Simulation summary

## Ca<sub>5</sub>CrN<sub>5</sub> [C2/m]
r²SCAN shifted to the HSE06 gap results
refractive index at 589 nm nearly normal to the bc plane: 2.33
refractive index along the b axis at 589 nm: 2.48
n (λ = 589 nm, E at 9° to c): 3.11

## In2AlNAs2 [Cm]
GGA-PBEsol results
DOS within ~0.2 eV of E<sub>F</sub>: 0.033 states/eV per atom

## Pd5AgAs2 [Immm]
r²SCAN results
average QTAIM charge of Pd: -0.09 e
average QTAIM charge of Ag: 0.07 e
average QTAIM charge of As: 0.18 e

## MgCoPb [P4/nmm]
PET-OMat-S (machine-learned potential) results
elastic stiffness coefficient c<sub>44</sub>: 1.76 GPa
polycrystalline Poisson's ratio ν (Hill average): 0.378

## β-silicon nitride, Si-site P complexed with Si-site P
HSE results
pairing energy for P<sub>Si</sub> (q = +1) + P<sub>Si</sub> (q = +1) → (P<sub>Si</sub>-P<sub>Si</sub>) (q = +2) (positive = bound): -0.70 eV
pairing energy for P<sub>Si</sub> (q = -1) + P<sub>Si</sub> (q = +1) → (P<sub>Si</sub>-P<sub>Si</sub>) (q = 0) (positive = bound): 1.56 eV
pairing energy for P<sub>Si</sub> (q = -1) + P<sub>Si</sub> (q = -1) → (P<sub>Si</sub>-P<sub>Si</sub>) (q = -2) (positive = bound): 0.43 eV

## LiNbO3-type PbZnO<sub>3</sub>
r²SCAN results
splitting of the top two valence bands: 0.00 eV

## ordered In<sub>0.5</sub>Ga<sub>0.5</sub>I<sub>3</sub> [C2], at the lattice parameters of InGaAt<sub>6</sub>
mTASK results
theoretical VBM–CBM gap: 2.4 eV

## PtPb<sub>4</sub>/Si(111) Schottky junction
r²SCAN with HSE06 band edges results
remark: this method failed its lab check
Schottky barrier height for electrons: 0.53 eV
Schottky barrier height for holes: 0.59 eV

## RbKNa<sub>2</sub>S<sub>2</sub> [P4mm]
r²SCAN+rVV10 results
rubidium phonon band centre: 77 1/cm
potassium phonon band centre: 97 1/cm
sodium phonon band centre: 182 1/cm
sulfur phonon band centre: 172 1/cm

## WReSe<sub>3</sub>S, sheet
r²SCAN results
ΔE<sub>f</sub>: -0.4 eV atom⁻¹

## K<sub>3</sub>NaZr<sub>2</sub>O<sub>6</sub> [C2/m]
HSE results
theoretical VBM–CBM gap: 5.9 eV

## wurtzite GaN [P63mc]
GGA-PBEsol results
bulk modulus B: 189 GPa
experiment: bulk modulus = 210 GPa (isotropic average of measured elastic constants)

## cristobalite-type phosphorus oxynitride [I2<sub>1</sub>2<sub>1</sub>2<sub>1</sub>]
r²SCAN results
K: 53.2 GPa
experiment: PON (cristobalite-type, I-42d): bulk modulus = 83 GPa (298 K, nonhydrostatic compression, Birch-Murnaghan fit spanning a subtle transition at 12-20 GPa, synchrotron X-ray diffraction)

## ordered In<sub>0.875</sub>Ga<sub>0.125</sub>P [F-43m]
r²SCAN+rVV10 and r²SCAN results
mean longitudinal optical phonon energy: 43 meV

## SrCu<sub>5</sub> [F-43m]
MS-B86bl results
DOS within ~0.4 eV of E<sub>F</sub>: 0.484 states/eV per atom

## Ni<sub>5</sub>PtZn<sub>2</sub> [Cmmm]
r²SCAN results
Ni 3d electron count per atom (filled states): 8.9
normalized first moment of the occupied Ni 3d projected density of states about E<sub>F</sub>: -1.80 eV
Pt 5d electron count per atom (filled states): 9.2
normalized first moment of the occupied Pt 5d projected density of states about E<sub>F</sub>: -3.74 eV
Zn 3d electron count per atom (filled states): 10
normalized first moment of the occupied Zn 3d projected density of states about E<sub>F</sub>: -7.27 eV

## Fe5B2Si [I4/mcm], +2.4% uniaxial strain along [100], other dimensions held
PBEsol+DMFT results
largest paramagnetic-state d-shell local moment at long times: 1.279 Bohr magnetons
highest instantaneous on-site magnetic moment of the d electrons: 2.090 Bohr magnetons
quasi-particle mass in units of the bare band mass: 2.755

## TaNbVRu [P4mm]
r²SCAN results
PDOS(E<sub>F</sub>) of tantalum 5d orbitals per eV per atom of Ta: 0.25
PDOS(E<sub>F</sub>) of niobium 4d orbitals per eV per atom of Nb: 0.32
PDOS(E<sub>F</sub>) of vanadium 3d orbitals per eV per atom of V: 0.78
PDOS(E<sub>F</sub>) of ruthenium 4d orbitals per eV per atom of Ru: 0.33

## potassium orthovanadate [I-42m], (001) plane strained biaxially by +2%
GGA-PBEsol results
lowest Γ-point phonon frequency excluding acoustic modes (imaginary reported as negative): 67.54 1/cm
⟨ε<sub>∞</sub>⟩: 2.610
static refractive index n(0) averaged over directions: 1.615
birefringence (n<sub>e</sub> − n<sub>o</sub>): -0.008

## Ag3AsSe4 [I-42m], holes
r²SCAN+SOC results
remark: The undoped crystal's own electrons and holes change the coefficient by 10 μV/K or more up to 10¹⁹ per cm³ at 300 K, up to 10²⁰ at 600 K and up to 10²⁰ at 900 K, and the second set's often at heavier doping and lower temperature too. Those values, of which some even have their sign reversed, hang on the gap, and on giving electrons and holes the same relaxation time. r2SCAN usually makes a gap too narrow. HSE06 gives these bands a gap of 0.56 eV
maximum power factor per unit relaxation time (PF/τ) for Seebeck magnitudes ≥ 100 μV/K at room temperature: 24 ×10¹⁰ W/(m K² s)

## MoNi2Rh [I-4m2]
r²SCAN results
product of resistivity and electron mean free path along the least favourable axis: 10.6 ×10⁻¹⁶ Ω m²

## ordered AgBr<sub>0.2</sub>I<sub>0.8</sub> [I4/mmm], (110) plane strained biaxially by +1%
HLE17 results
theoretical smallest valence-to-conduction band gap at the same k-point: 3.191 eV

## iridium monoboride [Cmcm], (1 0 0) facet, 4.0 Å thin film
LDA results
work function φ: 5.2 eV

## HfTiFeIr [F-43m]
r²SCAN results
plasma frequency ω<sub>p</sub>: 3.69 eV
rms band velocity at the Fermi level: 4.51 ×10⁵ m/s
bulk resistivity × electron mean free path: 17.4 ×10⁻¹⁶ Ω m²
current spin polarization: 73 %

## YAu<sub>3</sub>F<sub>12</sub> [R-3c]
r²SCAN results
principal EFG component V<sub>zz</sub> at the Y site: -1.55 ×10²¹ V/m²
EFG asymmetry parameter η at the Y site: 0.00

## CsRbMgFeH6 [P3m1]
HSE06+BSE results
lowest bright exciton energy: 2.919 eV

## Ca<sub>2</sub>ScS<sub>3</sub> [P-3m1]
r²SCAN results
product of resistivity and electron mean free path along the least favourable axis: 128 ×10⁻¹⁶ Ω m²

## Ca<sub>2</sub>SF<sub>2</sub> [P-3m1], shear strain of +1.5% between the [0001] and [1-100] directions
HSEsol results
theoretical smallest valence-to-conduction band gap at the same k-point: 4.670 eV
elastic strain energy: 0.620 meV per atom
shear component of the stress tensor: 0.785 GPa

## TiCo<sub>6</sub>P<sub>4</sub> [P-6m2]
r²SCAN results
mean imaginary dielectric constant ε₂ due to interband transitions at wavelengths of 800 to 2500 nm: 29

## ordered Ta<sub>0.75</sub>Nb<sub>0.25</sub>Te<sub>2</sub> [P-3m1]
r²SCAN+D4 results
ΔE<sub>f</sub>: -0.4 eV atom⁻¹

## Tc3Pd [P63/mmc]
r²SCAN results
magnitude of the Pd quadrupole coupling constant: 18.6 MHz
highest zero-field quadrupole resonance frequency of the Pd nuclei: 5.58 MHz

## indium vanadate-V, O-site N, 4g site at (0.25, 0.12, 0.61)
r²SCAN with HSE06 band edges results
no-phonon line energy for electron trapping by the defect in charge state 0: 1.59 eV
reorganisation energy λ for electron capture by a centre of charge 0: 0.95 eV
⟨ħω⟩ (e⁻ capture, initial q = 0): 62 meV
Huang–Rhys factor S (lower bound, electron capture, q = 0): 15.4
classical electron capture barrier ΔE<sub>b</sub> (initial charge 0): 0.11 eV
PL peak position for radiative electron capture by the 0 charge state: 0.64 eV